Calculated properties

* Na2PuBr5 (space group Cmcm): r²SCAN+rVV10 absolute value of the spin moment μ_S at the Pu site (SOC included) 4.61 μB, total spin moment M_spin with spin–orbit coupling (SOC) 4.86 μB per formula unit
* Li4ZrS4 (space group I-42m): OFR2 harmonic mean of the directional hole effective masses 1.588 m0
* LaZr4S8 (space group R-3m): r2SCAN Fermi-level density of states 0.30 per eV per atom
* PbVO3 (space group P4/mmm): PBEsol mean atomic volume 11 Å³ per atom; vs expt.: PbVO3 (P4mm): volume 13.53 Å³/atom (300 K, diffraction)
* CoPt3 (space group C2/m), +3.6% biaxial strain in the (001) plane: HSE12s mean atomic volume 15 Å³ per atom; vs expt.: unstrained CoPt3 (Pm-3m): volume 14.06 Å³/atom (diffraction)
* melt-quenched amorphous Se-S-Si-Ge (14 at.% S, 8 at.% Si and 6 at.% Ge, balance Se): r2SCAN (remark: a learned potential made the glass) static k value 6.746
* NbCoSi (space group P4/nmm), In substituting for Si, 1 in 8: MACE-MPA-0 (machine-learned potential) substitution energy 3.3 eV
* C10H16CoN2O4S4 (space group P21/c): r²SCAN+rVV10 calculated direct band gap 1.64 eV
* wurtzite ZnO (space group P63mc), S–N defect pair (SO–NO): r2SCAN (remark: N_O–S_O can rearrange into a lower defect; the host may rearrange around N_O(+3)) E_b for N_O^{3+} + S_O^{0} -> (N_O-S_O)^{3+} (positive if bound) 0.70 eV
* rhombohedral LaAlO3 (space group R-3c): HSE06 calculated direct band gap 5.37 eV, calculated band gap in the presence of spin-orbit coupling 5.31 eV; vs expt.: band gap 5.6 eV (single crystal, optical measurement), band gap 5.6 eV (perovskite)
* La3Pt7B2 (space group R-3m): r2SCAN Fermi-level density of states 0.37 per eV per atom
* Ca3PtZn3 (space group C2/m): r2SCAN L* value 81, a* (CIELAB colour) 3, b* (CIELAB color) 2, chroma C* 4
* ScCo2Ga3 (space group Cmcm): r2SCAN formation energy per atom -0.3 eV/atom
* Fe6GeB2 (space group Immm): r2SCAN formation energy per atom -0.1 eV/atom
* hexagonal Nb2AlC(0001)/orthorhombic BaTiO3(010) stack: r²SCAN+rVV10 (remark: this method failed a lab check: work of separation) work of separation (WoS) 2.10 J/m²
* LaScOS2 (space group P4/nmm): vdW-DF-cx calculated band gap E_g 0.0 eV